BaAl2Si2O8 in C2/c | r2SCAN | bulk modulus K 91 GPa
Ba2CN2H2 in P-3m1 | B1WC | bulk modulus K 42 GPa
NiRhSi4 in R-3m | r2SCAN | bulk modulus K 172 GPa
Rb3BP2 in C2/c | r2SCAN | bulk modulus K 18 GPa
Pb2TiSnO6 in Fm-3m | SevenNet-0 (machine-learned potential) | bulk modulus K 165 GPa
Li2InGaSe2Te2 in C2 | PET-OMat-S (machine-learned potential) | bulk modulus K 28 GPa
HgZnSeTe in C2, P1 chemical order, 50% hetero-pairs | MACE-MPA-0+D3(BJ) (machine-learned potential) | bulk modulus K 48 GPa
C30H32Cl2Cu2N6O2S2 in C2/m | r²SCAN+rVV10 | bulk modulus K 18 GPa
WNi2Si3 in R3m | PET-OMat-S (machine-learned potential) | bulk modulus K 163 GPa
LiNbRuGe in F-43m, constrained to the LiNbRuSi lattice | PET-OMat-S+D3(BJ) (machine-learned potential) | bulk modulus K 215 GPa
Sc4GeTeSe2 in P2/m | r2SCAN | bulk modulus K 78 GPa
cotunnite (PbCl2) in Pnma, P = 2 GPa | PBEsol | bulk modulus K 42 GPa; vs experimental value: PbCl2 (Pnma): bulk modulus 34 GPa (powder, high-pressure XRD equation of state)
Hg3ZnS4 in P-43m | r²SCAN+rVV10 | bulk modulus K 66 GPa
SrRh6Sb4 in P-6m2 | r2SCAN | bulk modulus K 154 GPa
Y3Rh9Sn3Ge2 in P-62m | r2SCAN | bulk modulus K 163 GPa
CdZn3S2Se2 in Pm | HISS | bulk modulus K 70 GPa